First-principles data

Within r²SCAN+rVV10, lanthanum gold telluride (LaAuTe) (P4/nmm) is found to have a colour CIELAB (L*) of 73, a colour CIELAB (a*) of -4, a colour CIELAB (b*) of 6 and a colour CIELAB (C*) of 8.
Within r²SCAN+rVV10 with HSE06 band edges, the chalcopyrite MgGeP2(100)/rocksaline MgMoN2(10-10) interface is found to have a valence offset (film less substrate) of -1.05 eV and a conduction offset (film less substrate) of -0.24 eV.
FeCo4Ni4 (I4/mmm) was studied in r²SCAN + SOC, where its orbital moments (spins along c, Co) equals 0.076 μB, its orbital moments (spins along c, Ni) equals 0.043 μB, its orbital moments (spins along a, Co) equals 0.071 μB and its orbital moments (spins along a, Ni) equals 0.041 μB.
Cu2GeCl6 (R-3) was studied in TM (remark: doubtful), where its hole mass (harmonic mean over directions) equals 4.272 m_e.
Within r²SCAN, Sc4FeBe intermetallic (P2/m) is found to have a largest atomic moment of 2.26 μB, a magnetisation of 0.03 T, a size of the spin polarisation at Fermi level of 3 % and a lead of parallel spins over the best other order of 12 meV per magnetic atom.
Within HSE06, a (100) film of Pd2Au2Bi (about 14 Å thick (on the ordered crystal's own axes), with Cu for the outermost Au) is found to have a work function of 4.47 eV.
Hole transport in Sr3Ge2B6O16 (P-1) was studied in HSE06 + SOC (remark: The holes are so heavy that they may hop rather than move in bands, which the calculation assumes), where its highest power factor over relaxation time (300 K) equals 6.7 ×10¹⁰ W/(m K² s), its highest power factor over relaxation time (600 K) equals 7.7 ×10¹⁰ W/(m K² s) and its highest power factor over relaxation time (900 K) equals 7.4 ×10¹⁰ W/(m K² s).
Within r²SCAN, titanium aluminum antimonide (Ti5Al2Sb) (I4/mcm) is found to have a states at the Fermi level per eV per atom of its element (Ti 3d) of 1.17, a states at the Fermi level per eV per atom of its element (Al 3p) of 0.23, a states at the Fermi level per eV per atom of its element (Sb 5s) of 0.006 and a states at the Fermi level per eV per atom of its element (Sb 5p) of 0.058.
Experimentally, PON (alloy, I-42d) has a bulk modulus of 71 GPa (X-ray diffraction in a diamond anvil cell to 48 GPa). phosphorus oxynitride (P1) was studied in r²SCAN, where its shear modulus equals 58.5 GPa, its Young's modulus equals 131 GPa, its Poisson ratio equals 0.12, its density equals 2.71 g/cm³, its hydrostatic bulk modulus equals 52.9 GPa and its universal anisotropy index equals 0.79.
Within PBEsol, silver magnesium gallium oxide (AgMg2GaO4) (I-42m) is found to have an elastic constant C13 of 106.3 GPa, an elastic constant C33 of 126.1 GPa, an elastic constant C44 of 49.84 GPa, a Poisson's ratio (Hill average) of 0.368, a longitudinal speed of sound in a polycrystal of 5.881 km/s and a transverse speed of sound in a polycrystal of 2.688 km/s.
B2 rhodium aluminide (Pm-3m) (-1.5% biaxial strain in the (001) plane) was studied in MACE-MPA-0 (machine-learned potential), where its volume equals 13.3 Å³/atom.
Al6AsP5 (Cm) (-2% uniaxial strain along [001]) was studied in r²SCAN, where its volume equals 20.6 Å³/atom.